According to r²SCAN+U, VSbO2Cl [P2_1/m] has a ΔE_hull of 190 meV atom⁻¹, a density of 5.01 g/cm³ and a SOC-corrected formation energy of -1.596 eV atom⁻¹.
At the r²SCAN+rVV10 level, C14H28N2O4 [P-1] shows an effective mass of holes in the b direction of 2.7 m0.
At the r²SCAN+SOC level, Ba2InSbSe5 [Cmc21] (remark: The undoped crystal's own electrons and holes change the coefficient by 10 μV/K or more up to 10¹⁸ per cm³ at 900 K, and the second set's often at heavier doping and lower temperature too. Those values hang on the gap, and on giving electrons and holes the same relaxation time. r2SCAN usually makes a gap too narrow. HSE06 gives these bands a gap of 1.45 eV) shows a ratio of electrical conductivity to relaxation time at 600 K without doping of 9.4e-05 ×10¹⁸ per Ω m s and a ratio of electrical conductivity to relaxation time at 900 K without doping of 0.0067 ×10¹⁸ per Ω m s.
At the r²SCAN+rVV10 level, RbHf2Br9 [P2/c] shows an average self-force constant of Rb of 11 N/m, an average self-force constant of Hf of 222 N/m and an average self-force constant of Br of 78 N/m.
At the r²SCAN+rVV10 level, Rb2AgRhCl6 [Fm-3m] shows a me* of 0.47 m0.
At the r²SCAN+rVV10 level, bcc Cr(110)/cubic Fe(110) shows a work of separation per unit area of 5.65 J/m2, a shortest nearest-neighbor distance across the interface of 2.52 Å and a work function of Cr minus that of Fe of 0.01 eV.
According to hybrid DFT (HSE06), ordered PtSe0.125S0.875 [P1] (uniaxial strain ∥ [010]: -0.8%) has a maximum first-shell bond length around sulfur of 2.370 Å and an average transverse strain of 0.276 %.
At the hybrid DFT (HSE06) level, WO3 [P31c] shows a computed Eg (direct) of 3.71 eV and a computed band gap including spin-orbit coupling of 3.49 eV. Experimentally, WO3 (P21/c) has a smallest direct gap of 3.5 eV (direct optical gap, photoelectrochemical) and a band gap of 2.62 eV.
According to r²SCAN+rVV10, K2PbCl2F2 [I4/mmm] has an electron effective mass for density of states calculations of 1.3 m0, an effective density of states for electrons at T = 300 K of 3.6e+19 cm⁻³, an energy offset of the second conduction band from the first of 0.00 eV, an effective mass of holes of 0.61 m0, a valence band DOS mass of 1.6 m0 and an effective density of states at the valence band edge at 300 K of 5.3e+19 cm⁻³.
According to DFT (r2SCAN), Sr2PtInO6 [P21/c] has a bulk modulus B0 of 155 GPa.
At the r²SCAN, intrinsic part, bands filled at 300 K level, NbPd5Ag2 [I4/mmm] (remark: two meshes differ by 21) shows a collinear spin Hall conductivity from r2SCAN with spins parallel to the spin current of 26 ħ/e S/cm.
According to r²SCAN+rVV10, Bi3S4 [R-3m] (remark: elastically unstable) has a density of 6.84 g/cm³.
At the r²SCAN+rVV10 level, PtAsS4 [C2/m] (300 K) shows a median phonon MFP for thermal transport of 28 nm, a median group speed of heat-conducting phonon modes of 2.8 km s⁻¹ and a τ_median of heat-conducting phonons of 9.1 ps.
According to DFT (r2SCAN), CuCd2GaTe4 [I-42m] has a Kurtz–Perry effective second-harmonic generation coefficient dKP of 101 pm/V, a largest second-harmonic generation d coefficient for all-parallel polarisations of 137 pm/V and a Miller coefficient of 0.166 pm/V.
At the r²SCAN+rVV10 level, Y6Bi3Sb2Te [C2/m] shows an interband contribution to ε2 at 0.5 eV of 0.58, an interband contribution to ε2 at 0.75 eV of 0.70, an interband contribution to ε2 at 1 eV of 3.2, an interband contribution to ε2 at 1.25 eV of 7.4, an interband contribution to ε2 at 1.5 eV of 8.7 and an interband contribution to ε2 at 2 eV of 11.
At the DFT (r2SCAN) level, wülfingite (Zn(OH)2) shows a bulk modulus B0 of 46 GPa.
At the DFT (r2SCAN) level, Ag5Zn2Ga5 [C2/m] shows an interband contribution to ε2 at 0.5 eV of 148, an interband contribution to ε2 at 0.75 eV of 92, an interband contribution to ε2 at 1 eV of 55, an interband contribution to ε2 at 1.25 eV of 45, an interband contribution to ε2 at 1.5 eV of 38 and an interband contribution to ε2 at 2 eV of 22.
According to r²SCAN+rVV10, KCaPuCl6 [P-31c] has a magnitude of the spin contribution to the plutonium magnetic moment in the presence of SOC of 4.55 μ_B and a net spin magnetisation including spin-orbit coupling of 4.86 μB per formula unit.
According to DFT (r2SCAN), Ba3CeHf2O9 [P-3m1] has a computed Eg (direct) of 2.66 eV and a computed band gap including spin-orbit coupling of 2.58 eV.
At the r²SCAN+U level, KNi2O4 [P-1] shows a formation energy of -1.12 eV atom⁻¹.
According to DFT (r2SCAN), Cs2Th(BO3)2 [R-3m] has a nearest-neighbour bond length d(B–O) of 1.38 Å, a nearest-neighbour bond length d(Th–O) of 2.32 Å and a nearest-neighbour bond length d(Cs–O) of 3.08 Å.
According to r²SCAN+rVV10, Tl2CdGeSe4 [I-42m] has an ab-plane effective electron mass of 0.52 m0 and an electron effective mass along c of 0.67 m0.
According to PET-MAD-S 1.6 (machine-learned potential), zircon-type LuVO4 [I4_1/amd] (uniaxial strain ∥ [001]: +2.4%) has an average volume per atom of 12.9 Å3/atom. When unstrained LuVO4 (I41/amd) is measured, the volume is 12.80 Å³/atom (298 K, diffraction).
At the HSEsol level, Zn30OTe24S5 [P1] shows a density of 5.61 g/cm³.
At the DFT (r2SCAN) level, VRuAs [Pnma] shows an EFG tensor eigenvalue Vzz for V of 2.33 ×10²¹ V/m², a (Vxx − Vyy)/Vzz at the V site of 0.77, a magnitude of e²qQ/h at the V site of 2.92 MHz, a highest NQR transition frequency for V of 0.587 MHz, an EFG tensor eigenvalue Vzz for Ru of -2.44 ×10²¹ V/m² and a (Vxx − Vyy)/Vzz at the Ru site of 0.11.
According to r²SCAN+rVV10, ordered C2NSBr0.5Cl0.5 [Pnma] has a ΔE_hull of 356 meV atom⁻¹, a cohesive energy of 4.65 eV atom⁻¹ and a density of 2.35 g/cm³.
At the DFT (LDA) level, LuNbSe4 [C2/c] shows a D(E) averaged from about 0.4 eV below to about 0.4 eV above EF of 0.164 states/eV per atom.
At the DFT (r2SCAN) level, the (010) surface plane of Bi3PtO7 [C222_1] (outermost layer a half layer of O, subsurface 2 Bi, a half layer of O and 4 O) shows a work function Φ of 5.15 eV.
At the DFT (r2SCAN) level, KScMo2O8 [P-3m1] shows a ΔE_hull of 0.0 meV atom⁻¹, a cohesive energy of 5.82 eV atom⁻¹ and a density of 3.22 g/cm³. When KScMo2O8 (P-3m1) is measured, the density is 3.22 g/cm³ (directly measured density).
At the DFT (r2SCAN) level, ZrCu2Zn9 [P6/mmm] shows an EFG tensor eigenvalue Vzz for Zr of -2.97 ×10²¹ V/m², a (Vxx − Vyy)/Vzz at the Zr site of 0.00, a magnitude of e²qQ/h at the Zr site of 12.6 MHz, a highest NQR transition frequency for Zr of 3.79 MHz, an EFG tensor eigenvalue Vzz for Cu of 1.31 ×10²¹ V/m² and a (Vxx − Vyy)/Vzz at the Cu site of 0.00.
At the r²SCAN+rVV10 shifted to the HSE06 gap level, K2TlAs [P2_1/m] shows a computed absorption onset relative to the band gap of 0.06 eV, an E_onset (direct absorption, α = 10/μm) of 1.62 eV, a direct-transition absorption coefficient α(589 nm) of 39 per μm and an ideal PCE at 0.5 μm absorber thickness (direct transitions only) of 28.3 %.
At the DFT (r2SCAN) level, ScGaAl2O6 [Cm] shows a density of 4.17 g/cm³, an energy relative to competing phases of 51 meV atom⁻¹ and a cohesive energy of 6.20 eV atom⁻¹.